We ran vdW-DF on layered Li$_{2}$MnO$_{3}$ (+1.5% biaxial strain in the (001) plane) (remark: doubtful) and found that its mean electron effective mass is 3.89 m_e.
We ran DFT (r2SCAN) on Cs2NaPd3Tl4 in R3m and found that its volume is 31.6 Å³/atom.
Experimentally, unstrained LiTiS2 (P-3m1) has a volume of 16.03 Å³/atom (diffraction). When 1T-lithium titanium disulfide in P-3m1 (-0.8% biaxial strain in the (11-20) plane) is calculated with DFT (PBE), the volume is 15.8 Å³/atom.
When the (100) surface of HfTiO$_{4}$ (hafnium titanate) in P-42$_{1}$m (7.0 Å film) is calculated with DFT-LDA, the surface energy is 1.40 J/m2.
When CsTi4Cu2Bi2 in P4/mmm is calculated with r2SCAN, from the Fermi surface, the mean plasma frequency is 2.44 eV.
When KV2O3 in Cm is calculated with r2SCAN+U, the density is 4.49 g/cm³.
We ran r2SCAN+D4 on PI$_{5}$Cl$_{3}$ in P-1 and found that its volume is 40.6 Å³/atom.
When WSe$_{2}$ (dopant: Ta, doping density: 10^19.7/cm³, growth: 1100 °C at anion share 0.3) is calculated with VASP (PBEsol with hybrid band edges), the log10 of the holes per cm³ is 18.72, the acceptor level is 0.158 eV, the log10 of the solubility per cm³ is 20.84 and the supersaturation is -0.760 eV.
We ran LAK on AuCu$_{2}$In in P-3m1 (remark: doubtful: it includes the strain energy of another functional's geometry) and found that its formation energy is 0.18 eV/atom.
When Hf$_{3}$Se$_{2}$Br$_{6}$ in P2/m is calculated with DFT (r2SCAN), the root-mean-square Fermi velocity is 3.98 10⁵ m/s and the ratio of the highest to the middle plasma frequency in r2SCAN is 7.6.
When ZnBe2N2 in P42/nmc is calculated with DFT (r2SCAN), the formation energy is -0.82 eV/atom.
We ran r2SCAN with the coupling to phonons on KRh$_{2}$As$_{2}$ in I4/mmm and found that its Sommerfeld coefficient γ in r2SCAN is 4.28 mJ/(mol K²).